Computed values

| compound | space group | system | functional | result | experimental value |
|---|---|---|---|---|---|
| beta-SrCN₂ | - | - | optB86b-vdW | mass per unit volume 3.11 g/cm³; energy above the lowest-energy combination of other phases -355 meV/atom | - |
| LiBr3 | C2/m | - | r2SCAN+rVV10 | mass per unit volume 3.85 g/cm³; cohesive energy per atom 2.35 eV/atom | - |
| tetragonal ThFe₂P₂ | P4/nmm | - | r2SCAN | mass per unit volume 8.78 g/cm³; energy above the lowest-energy combination of other phases 102 meV/atom; cohesive energy per atom 5.21 eV/atom; total DOS at the Fermi energy 0.44 per eV per atom | - |
| orthorhombic BaYCuTe₃ | Cmcm | - | r2SCAN | mass per unit volume 5.90 g/cm³; energy above the lowest-energy combination of other phases -32 meV/atom; cohesive energy per atom 4.29 eV/atom | - |
| tetragonal Cs₂Po | P4/nmm | - | r2SCAN+rVV10 | mass per unit volume 4.79 g/cm³; energy above the lowest-energy combination of other phases 39 meV/atom; cohesive energy per atom 2.43 eV/atom | - |
| hexagonal TiCo₃B₂ | P6/mmm | - | PBE | mass per unit volume 6.95 g/cm³; cohesive energy per atom 5.94 eV/atom; total DOS at the Fermi energy 0.53 per eV per atom | - |
| tetragonal In₂PN | P-4m2 | - | PBEsol | mass per unit volume 5.694 g/cm³; average nearest-neighbour interatomic distance 2.294 Å; average distance from P to its 4 nearest neighbors 2.488 Å; average distance from N to its 4 nearest neighbors 2.230 Å | - |
| tetragonal Nb₂IrB₂ | P4/mnc | no spin | PBE | mass per unit volume 11.00 g/cm³; cohesive energy per atom 7.44 eV/atom; total DOS at the Fermi energy 0.67 per eV per atom | - |
| TiNb3 | P4/mmm | - | PBEsol | mass per unit volume 7.874 g/cm³; average nearest-neighbour interatomic distance 2.812 Å; cell length a 3.258 Å; c 6.487 Å; average of the 8 shortest interatomic distances from the Nb site 2.814 Å | - |
| tetragonal Pd₅Au₂Tl | P4/mmm | - | r2SCAN | mass per unit volume 14.33 g/cm³; cohesive energy per atom 3.84 eV/atom; total DOS at the Fermi energy 0.52 per eV per atom | - |
| GeHCl3 | Pnma | - | r2SCAN+rVV10 | mass per unit volume 2.51 g/cm³; energy above the lowest-energy combination of other phases -7 meV/atom; cohesive energy per atom 2.94 eV/atom | - |
| CuAu-I ordered InGaAs2 | P-4m2 | - | r2SCAN | mass per unit volume 5.44 g/cm³; energy above the lowest-energy combination of other phases 24 meV/atom; cohesive energy per atom 3.14 eV/atom | - |
| hexagonal LiH | P6₃/mmc | - | r2SCAN | mass per unit volume 0.71 g/cm³; cohesive energy per atom 2.40 eV/atom | LiH (Fm-3m): density 0.7738 g/cm³ (298 K, X-ray lattice constant), cohesive energy 2.49 eV per atom (with the zero-point energy taken out) |
| triclinic MnAlSb₂O₆ | P-1 | - | r2SCAN+rVV10 | mass per unit volume 4.87 g/cm³; energy above the lowest-energy combination of other phases 34 meV/atom; cohesive energy per atom 5.06 eV/atom | - |
| rhombohedral Ag₂Y₂MgTe₅ | R3m | - | r2SCAN+rVV10 | mass per unit volume 5.53 g/cm³; energy above the lowest-energy combination of other phases 31 meV/atom; cohesive energy per atom 3.98 eV/atom | - |
| orthorhombic RaSr₂Cl₆ | Immm | - | r2SCAN+rVV10 | mass per unit volume 3.75 g/cm³; energy above the lowest-energy combination of other phases 27 meV/atom; cohesive energy per atom 4.41 eV/atom | - |
| tetragonal ErSF | P4/nmm | - | r2SCAN | mass per unit volume 7.75 g/cm³; energy above the lowest-energy combination of other phases -5 meV/atom | density 7.63 g/cm³ (tetragonal PbFCl type, X-ray density) |
| orthorhombic Li₂VH₄ | Pbam | - | r2SCAN | mass per unit volume 1.98 g/cm³; energy above the lowest-energy combination of other phases -4 meV/atom; cohesive energy per atom 2.85 eV/atom | - |
| monoclinic In₄NbMoS₄ | Pm | - | rev-vdW-DF2 | mass per unit volume 5.89 g/cm³; total DOS at the Fermi energy 0.31 per eV per atom | - |
| hexagonal W₂Be₃Si | P6₃/mmc | - | r2SCAN | mass per unit volume 10.74 g/cm³; energy above the lowest-energy combination of other phases 24 meV/atom; cohesive energy per atom 5.63 eV/atom; total DOS at the Fermi energy 0.26 per eV per atom | - |
| Cs2MoSe4 | Pnma | - | r2SCAN+rVV10 | mass per unit volume 4.49 g/cm³; energy above the lowest-energy combination of other phases -38 meV/atom; cohesive energy per atom 3.66 eV/atom | - |
| orthorhombic BaF₂ | Cmc2₁ | - | r2SCAN+rVV10 | mass per unit volume 5.78 g/cm³; energy above the lowest-energy combination of other phases 69 meV/atom; cohesive energy per atom 5.49 eV/atom | BaF2 (Fm-3m): density 4.88 g/cm³ (single crystal), cohesive energy 5.297 eV per atom |
| tetragonal KBa₂H₂I₃ | I4/mmm | - | r2SCAN | mass per unit volume 4.19 g/cm³; energy above the lowest-energy combination of other phases 36 meV/atom; cohesive energy per atom 3.15 eV/atom | - |
| orthorhombic MoNiB₂ | Pnma | - | r2SCAN | mass per unit volume 8.05 g/cm³; energy above the lowest-energy combination of other phases -3 meV/atom; cohesive energy per atom 6.08 eV/atom; total DOS at the Fermi energy 0.28 per eV per atom | - |
| orthorhombic Ca₂Si | - | - | r2SCAN | mass per unit volume 2.18 g/cm³; energy above the lowest-energy combination of other phases -43 meV/atom; cohesive energy per atom 3.49 eV/atom | density 2.17 g/cm³ (PbCl2 type) |
| monoclinic K₅Co₂F₁₂ | C2/m | - | r2SCAN+U | mass per unit volume 2.91 g/cm³; energy above the lowest-energy combination of other phases 18 meV/atom | - |
| tetragonal CsTiI₃ | I4/mcm | - | r2SCAN+rVV10 | mass per unit volume 4.80 g/cm³; cohesive energy per atom 3.24 eV/atom | - |
| orthorhombic Na₂MgCl₄ | Pbam | - | r2SCAN+rVV10 | mass per unit volume 2.32 g/cm³; energy above the lowest-energy combination of other phases 5 meV/atom; cohesive energy per atom 3.51 eV/atom | - |
| tetragonal Rb₂NbCl₆ | I4/mmm | - | r2SCAN+rVV10 | mass per unit volume 3.20 g/cm³; energy above the lowest-energy combination of other phases -52 meV/atom; cohesive energy per atom 3.82 eV/atom | - |
| cubic MgNiRuGe | F-43m | - | r2SCAN | mass per unit volume 8.11 g/cm³; cohesive energy per atom 4.35 eV/atom; total DOS at the Fermi energy 0.45 per eV per atom | - |
| hexagonal CsSbF₆ | P6₃mc | - | PBE | mass per unit volume 2.01 g/cm³; energy above the lowest-energy combination of other phases 34 meV/atom; cohesive energy per atom 3.83 eV/atom | - |
| hexagonal UMo₁₃P₉ | P-6m2 | - | r2SCAN | mass per unit volume 8.70 g/cm³; energy above the lowest-energy combination of other phases 11 meV/atom; cohesive energy per atom 5.34 eV/atom; total DOS at the Fermi energy 0.45 per eV per atom | - |